Laboratory data

When YTi2Ga4 (I4/mmm, Z = 2, diffraction) is measured, the unit cell volume is 247.1 Å³, or 17.65 Å³ per atom.

Researchers measured BeCl2 (Ibam, 12 atoms per cell, diffraction) and found that its unit cell volume is 270.9 Å³, or 22.58 Å³ per atom.

Researchers measured CrN (B1-NaCl, Fm-3m, 8 atoms per cell, bulk) and found that its unit cell volume is 71.47 Å³, or 8.93 Å³ per atom.

When Rb6MnS4 (P63mc, 22 atoms per cell, single crystal, single-crystal X-ray diffraction) is measured, the unit cell volume is 713.2 Å³, or 32.42 Å³ per atom.

Researchers measured C9H7ClN2O2 (P-1, Z = 2, 295 K, diffraction) and found that its unit cell volume is 475.9 Å³, or 11.33 Å³ per atom.

When Ni2MnGa (L2_1, Fm-3m, 16 atoms per cell, 298 K) is measured, the unit cell volume is 197.6 Å³, or 12.35 Å³ per atom.

Researchers measured Ti6Co16Si7 (Th6Mn23 type (G phase), Fm-3m, 116 atoms per cell) and found that its unit cell volume is 1417 Å³, or 12.22 Å³ per atom.

Researchers measured CeSi2Pt (Cmcm, Z = 4, diffraction) and found that its unit cell volume is 303.8 Å³, or 18.99 Å³ per atom.

When H5C6BrN2 (P21/c, Z = 4, 173 K, diffraction) is measured, the unit cell volume is 687.5 Å³, or 12.28 Å³ per atom.

When Li3BrO (Pm-3m, Z = 1, diffraction) is measured, the unit cell volume is 66.73 Å³, or 13.35 Å³ per atom.

Researchers measured AlAs (cubic, F-43m, Z = 4, single crystal, 300 K) and found that its unit cell volume is 181.3 Å³, or 22.67 Å³ per atom.

When HgF2 (Fm-3m, Z = 4) is measured, the unit cell volume is 169.8 Å³, or 14.15 Å³ per atom.

When ErSb (Fm-3m, 8 atoms per cell, diffraction) is measured, the unit cell volume is 227.7 Å³, or 28.46 Å³ per atom.

When PbWO4 (I41/a, Z = 4, diffraction) is measured, the unit cell volume is 357.8 Å³, or 14.91 Å³ per atom.

Researchers measured C8H8ClNO2 (P21, 40 atoms per cell, 293 K, diffraction) and found that its unit cell volume is 427 Å³, or 10.68 Å³ per atom.

Researchers measured HoPo (Fm-3m, Z = 4, diffraction) and found that its unit cell volume is 238.3 Å³, or 29.79 Å³ per atom.

Researchers measured LaAl4 (D1_3, I4/mmm, Z = 2) and found that its unit cell volume is 199.5 Å³, or 19.95 Å³ per atom.

When C4H5N2O (P-1, Z = 4, diffraction) is measured, the unit cell volume is 464.7 Å³, or 9.68 Å³ per atom.

When C11H10O3 (P21, Z = 2, 173 K, diffraction) is measured, the unit cell volume is 481.9 Å³, or 10.04 Å³ per atom.

Researchers measured Gd4Si3S12 (P21/c, Z = 4, diffraction) and found that its unit cell volume is 1743 Å³, or 22.93 Å³ per atom.

Researchers measured Ba17Al3O7 (P42/ncm, 108 atoms per cell, diffraction) and found that its unit cell volume is 4136 Å³, or 38.30 Å³ per atom.

Researchers measured CsCdAsS3 (P21/c, 24 atoms per cell, 296 K, diffraction) and found that its unit cell volume is 705.8 Å³, or 29.41 Å³ per atom.

Researchers measured ScPd3 (Pm-3m, Z = 1, diffraction) and found that its unit cell volume is 62 Å³, or 15.50 Å³ per atom.

When DyCoH8C6N6O4 (Cmcm, Z = 4, 300 K, diffraction) is measured, the unit cell volume is 1257 Å³, or 12.08 Å³ per atom.